Computed values

In experiments on unstrained InP (F-43m), the band gap is 1.3 eV (300 K). Calculations on zinc-blende indium phosphide (-0.75% biaxial strain in the (111) plane) with DFT-PBE yield a computed smallest direct gap of 0.682 eV.

With HSE03, we obtain for GeSiO₄ in Cmmm, no. 65 a computed smallest direct gap of 4.890 eV.

When unstrained ZnO (zinc blende, F-43m) is measured, the band gap is 3.27 eV. Calculations on ZnO in F-43m (-1% uniaxial strain along [001]) with GW (G₀W₀@PBE) yield a computed smallest direct gap of 1.792 eV.

With PBEsol+D3(BJ), we obtain for TlNaO₂ in R3̄m, no. 166 a computed smallest direct gap of 0.794 eV.

Measurements on unstrained AlAs (F-43m) find a smallest direct gap of 3.13 eV (Γ point). Calculations on aluminum arsenide (AlAs) in F4̄3m, no. 216 (on the lattice of AlP) with GW (G₀W₀@PBE) yield a computed smallest direct gap of 3.707 eV.

With DFT (LDA), we obtain for Y2Si3O9 in P63/mcm (on the lattice of La2Si3O9) a computed smallest direct gap of 4.337 eV.

Measurements on La2O3 (C-form, Ia-3) find an optical gap of 5.6 eV (film, onset of strong absorption, UV absorption edge). With GW (G₀W₀@PBE), we obtain for hexagonal La2O3 in P-3m1 (+1% uniaxial strain along [11-20]) a computed smallest direct gap of 5.487 eV.

Calculations on Al₂GaScN₄ in P4̄2m, no. 111 with DFT-PBEsol yield a computed smallest direct gap of 3.345 eV.

In experiments on BN (hexagonal (h-BN), P63/mmc), the smallest direct gap is 6.45 eV (film, doped, 300 K, photocurrent excitation spectroscopy). Calculations on w-boron nitride with GW (G₀W₀@PBEsol) yield a computed smallest direct gap of 10.24 eV.

With GLLB-SC, we obtain for ZrSiC₂ in P6₃mc, no. 186 (+1.5% biaxial strain in the (0001) plane) a computed smallest direct gap of 2.012 eV.

With DFT (LDA), we obtain for HfSiC₂ in R3m, no. 160 (+0.5% biaxial strain in the (0001) plane) a computed smallest direct gap of 1.188 eV.

Calculations on a free-standing 2D crystal of thallium(I) oxide (Tl₂O) (two layers, turned 180°, Tl over a deeper Tl) with PBE+D3(BJ) yield a computed smallest direct gap of 0.955 eV.